DFT results

LDA (VWN) run on zinc-blende GaP in F-43m finished: hole eff. mass (directional harmonic avg.) = 0.197 m0; vs experiment: hole mass = 0.6 m_e (single value)
r²SCAN run on ScNiH4 (scandium nickel hydride) in P4/mmm, tetragonal finished: ΔHf = -0.23 eV per atom
LDA run on MgZnSSe in P3m1, trigonal, at a pressure of 3 GPa finished: hole eff. mass (directional harmonic avg.) = 0.498 m0
PBEsol run on Sc2AsP in P4/mmm, tetragonal finished: density ρ = 4.291 g/cm3, average distance from each atom to its closest neighbor = 2.666 angstrom, As–neighbour distance averaged over the 6 closest atoms = 2.666 angstrom, P–neighbour distance averaged over the 6 closest atoms = 2.666 angstrom
r²SCAN run on LuScNi2 in Fm-3m finished: modulus of rigidity = 44 GPa, modulus of elasticity in tension = 117 GPa
r2SCAN+rVV10 run on CsBiSe2 in C2/c finished: density ρ = 5.12 g/cm3, energy relative to the most stable decomposition products = 81 meV per atom, energy of cohesion = 3.03 eV per atom
PET-MAD-S 1.6+D3(BJ) (machine-learned potential) run on GaS in R3m, sheet, 3 layers finished: cleavage energy Ecl = 0.31 J/m2
r²SCAN run on KCu2As (potassium copper arsenide) in P4/nmm, tetragonal finished: cell volume per atom = 23.4 Å3/atom
PBE run on TmNi2B2 (thulium nickel boride) in C2/c, monoclinic, nonmagnetic calculation finished: bulk modulus B = 167 GPa
r2SCAN, with polar phonons by Feynman's polaron run on LuBi2O4Cl in P4/mmm, tetragonal finished: electron large-polaron effective mass = 0.365 m0
Boltzmann equation in PET-MAD, on a structure that the potential relaxed and DFT didn't run on SrCdAsF in P4/nmm, tetragonal, temperature: 300 finished: MLIP-BTE ⟨κ_lat⟩ at 300 K = 2.20 W m⁻¹ K⁻¹, largest eigenvalue of the κl tensor at 300 K (MLIP + BTE) = 2.58 W m⁻¹ K⁻¹, lowest principal lattice thermal conductivity (LTC) at 300 K from a phonon BTE calculation with a machine learning potential (MLP) = 1.43 W m⁻¹ K⁻¹, max-to-min anisotropy ratio of the phonon thermal conductivity at 300 K from BTE calculations with a machine-learned force field = 1.80, Tr(κL)/3 of the isotope-pure crystal at 300 K from the phonon Boltzmann equation with an ML interatomic potential = 2.20 W m⁻¹ K⁻¹, average phonon linewidth as a percentage of frequency at 300 K from a BTE calculation with a machine learning potential (MLP) = 3.6 %
r2SCAN+rVV10 run on LiBF4 in P4/n, tetragonal finished: density ρ = 2.16 g/cm3, energy of cohesion = 5.05 eV per atom; vs experiment: LiBF4 (orthorhombic): density = 1.967 g/cm³
r²SCAN run on K2Lu3O(PO4)3 in P63/m, hexagonal finished: magnetization M = 0.00 Bohr magnetons per atom
r²SCAN run on K2FeIO6 in R-3m, rhombohedral finished: magnetization M = 0.00 Bohr magnetons per atom
r²SCAN run on SrSeO3 in P21/m, monoclinic finished: high-frequency relative permittivity = 3.29
r²SCAN run on YSI in Pmmn finished: electronic part of the relative permittivity at the r²SCAN level = 4.53
r2SCAN+rVV10 run on ScZr intermetallic in Fd-3m, cubic finished: magnetization M = 0.00 Bohr magnetons per atom
r²SCAN run on Ga2Al4O9 (gallium aluminum oxide) in P-3c1, trigonal finished: magnetization M = 0.00 Bohr magnetons per atom
r2SCAN+rVV10 with independent particles and r2SCAN+rVV10's gap run on CsAuO2 (cesium gold oxide) in Cmcm, orthorhombic finished: high-frequency dielectric constant ε∞ in the independent-particle approximation = 4.11, spread in the absorption edge across light polarizations = 1.03 eV
PBEsol run on Ti2ZnC (titanium zinc carbide) in R-3m, rhombohedral finished: ΔHf = -0.61 eV per atom
r2SCAN with independent particles and HSE06's gap, where absorption reaches 1 per μm run on NaLi2Zn3P3 (sodium lithium zinc phosphide) in R3m, rhombohedral, gap: HSE06, wavelength: 589, thickness: 500 (remark: by direct transitions alone, 0.19 eV above the indirect gap) finished: absorption onset (α = 1 μm⁻¹) = 2.14 eV
the Bethe-Salpeter equation (on r2SCAN's bands) run on Cs2Ti2O5 (cesium titanium oxide) in C2/m, monoclinic finished: Eb^BSE (lowest singlet exciton) = 1.443 eV, first bright exciton energy above S1 = 0.000 meV, splitting between the lowest singlet and the first non-dark singlet = 0.000 meV, total oscillator strength of the first bright excitonic transition = 0.14 per nm³, oscillator strength of the first bright exciton along its strongest polarization direction = 0.4 per nm³, energy of the lowest singlet exciton relative to the lowest triplet = 40.5 meV
BEEF-vdW run on Li2PtSi3 (lithium platinum silicide) in P63/mmc, hexagonal finished: density ρ = 5.54 g/cm3, Fermi-level density of states = 0.08 per eV per atom
r²SCAN run on Fe3PdB in Pm-3m finished: cell volume per atom = 12.1 Å3/atom
r²SCAN run on Sc4B3C4 in Cmmm, orthorhombic finished: magnetization M = 0.00 Bohr magnetons per atom
r²SCAN run on Ag3Pb(PO4)2 in C2/m, monoclinic finished: density ρ = 6.48 g/cm3, energy relative to the most stable decomposition products = 41 meV per atom, energy of cohesion = 4.43 eV per atom
PBEsol run on Zr3TiSi4 in Pm finished: cell volume per atom = 16.7 Å3/atom
r²SCAN run on LaN2 (lanthanum nitride) in Fm-3m, cubic (remark: doubtful) finished: ΔHf = 0.44 eV per atom
PET-MAD-S 1.6 (machine-learned potential) run on Ruddlesden-Popper Sr2TiO4 in I4/mmm, -1.5% uniaxial strain along [001] finished: cell volume per atom = 13.5 Å3/atom; vs experiment: unstrained Sr2TiO4 (I4/mmm): volume = 13.58 Å³/atom (diffraction)
PBE run on LaCu2Sn2 intermetallic in P4/nmm, tetragonal finished: cell volume per atom = 21.9 Å3/atom; vs experiment: volume = 20.94 Å³/atom (diffraction)
Stillinger-Weber (force field) run on Hg2TeSe in P-4m2 finished: mixing enthalpy with respect to F-43m HgTe and F-43m HgSe = 8.210 meV per atom
r²SCAN run on HfTaVC2 in R3m, on the lattice of TiTaVC2 finished: (ρλ)_c = 26.28 10⁻¹⁶ Ω m²